Simulation summary

1. CoNiSn2 (P4/mmm, #123): r²SCAN volume 15.3 Å³/atom
2. rock-salt ZnTe (Fm-3m): LDA volume 22.3 Å³/atom [experiment: ZnTe (F-43m): volume = 28.22 Å³/atom (diffraction)]
3. Tl2FeIF4 (Amm2, #38): r²SCAN volume 21.1 Å³/atom
4. rock-salt SrS (Fm-3m, #225): LDA volume 26.0 Å³/atom [experiment: volume = 27.14 Å³/atom (diffraction)]